Calculated properties

With DFT-HSE06, we obtain for NaHfO5P (C2/c, #15) a calculated least direct gap of 6.41 eV, a calculated band gap with spin-orbit coupling of 6.37 eV and a calculated least direct gap with spin-orbit coupling of 6.39 eV.
With DFT-HSE06, we obtain for ScKSeS (R3m, #160) a calculated least direct gap of 3.28 eV, a calculated band gap with spin-orbit coupling of 2.33 eV and a calculated least direct gap with spin-orbit coupling of 3.16 eV.
With HSEsol, we obtain for CdMgSe2 (P-4m2, #115) a calculated least direct gap of 2.40 eV, a calculated band gap with spin-orbit coupling of 2.26 eV, a density of 4.55 g/cm³ and an energy above competing phases of 16 meV/atom.
In experiments on GdAlO3 (Pnma), the optical gap is 7.08 eV (host exciton energy) and the density is 7.44 g/cm³ (perovskite, from unit-cell volume). With DFT-HSE06, we obtain for orthorhombic gadolinium aluminate a calculated least direct gap of 6.92 eV, a density of 7.45 g/cm³ and an energy above competing phases of -8 meV/atom.